Titanium (Ti)
Ionization potential: 6.83 eV

Cerium (Ce)
Ionization potential: 5.54 eV

Hydrogen (H)
Ionization potential: 13.60 eV

Thulium (Tm)
Ionization potential: 6.18 eV

Germanium (Ge)
Ionization potential: 7.90 eV

Sulfur (S)
Ionization potential: 10.36 eV

Nitrogen (N)
Ionization potential: 14.53 eV

Dysprosium (Dy)
Ionization potential: 5.94 eV

Barium (Ba)
Ionization potential: 5.21 eV

Beryllium (Be)
Ionization potential: 9.32 eV